Calculated properties

[r²SCAN+rVV10] rhodium(110)/TaRu(101) interface: work of separation W_sep = 5.29 J/m², minimum distance across the interface d_min = 2.41 Å, work function difference (Rh minus TaRu) = -0.15 eV
[DFT (PBEsol)] V2MoAl (P42/mmc) (remark: doubtful): electron-phonon resistivity at 300 K = 135.6 μΩ-cm
[r2SCAN meta-GGA] SrCaSn2 (P4/mmm): Drude plasma frequency = 5.43 eV, rms electron group velocity at EF = 10.0 ×10⁵ m/s, ρ0λ product = 17.6 ×10⁻¹⁶ Ω m², smallest principal plasma frequency = 2.72 eV, ωp,max = 6.37 eV, ρλ product along the best axis = 13.1 ×10⁻¹⁶ Ω m²
[r²SCAN+SOC] SrPS4 (P-1, triclinic), holes in the valence band: thermoelectric power (TEP) at 600 K with doping of 1e+18 per cubic centimetre = 610 uV/K, thermoelectric power (TEP) at 600 K with doping of 1e+19 per cubic centimetre = 412 uV/K, thermoelectric power (TEP) at 600 K with doping of 1e+20 per cubic centimetre = 225 uV/K, thermoelectric power (TEP) at 600 K with doping of 1e+21 per cubic centimetre = 76 uV/K
[r²SCAN+SOC] Rh15Ir2Pt19 (Cm), middle pair: near-Fermi-level density of states (DOS, window half-width ≈ 0.4 eV) = 1.433 states/eV per atom
[r2SCAN meta-GGA] RbNbO3 (R3m, rhombohedral): optical dielectric constant = 4.68, frequency of the lowest Γ-point optical mode = 164 cm⁻¹, frequency of the highest optical mode at the Γ point (LO–TO splitting included) = 780 cm⁻¹
[r2SCAN meta-GGA] Sr2RhPt3As4 (P-4m2, tetragonal): real part of the dielectric function at 633 nm = -4.8, imaginary permittivity ε″ at 633 nm = 12
[r2SCAN meta-GGA] BiTeO4 (C2, monoclinic): mean phonon frequency ⟨ω⟩ for Bi atoms = 100 cm⁻¹, mean phonon frequency ⟨ω⟩ for Te atoms = 211 cm⁻¹, mean phonon frequency ⟨ω⟩ for O atoms = 412 cm⁻¹
[r²SCAN+rVV10] BaMgCdBr6 (P-31c, trigonal): ΔE(VB1–VB2) = 0.00 eV
[r²SCAN+rVV10] Cu2CdGeTe4 (I-42m): mean phonon frequency ⟨ω⟩ for Cu atoms = 127 cm⁻¹, mean phonon frequency ⟨ω⟩ for Cd atoms = 95 cm⁻¹, mean phonon frequency ⟨ω⟩ for Ge atoms = 176 cm⁻¹, mean phonon frequency ⟨ω⟩ for Te atoms = 116 cm⁻¹
[r2SCAN meta-GGA] Zn4O3S (I-42m, tetragonal) (remark: signs depend on the cell's orientation): e14 coefficient = -0.65 C/m2, e36 coefficient = -0.62 C/m2
[DFT (PBEsol)] Au, -1.2% strain applied along the [110] axis: atomic volume = 16.9 Å³/atom; vs expt.: unstrained Au (Fm-3m): volume = 16.88 Å³/atom (293 K, diffraction)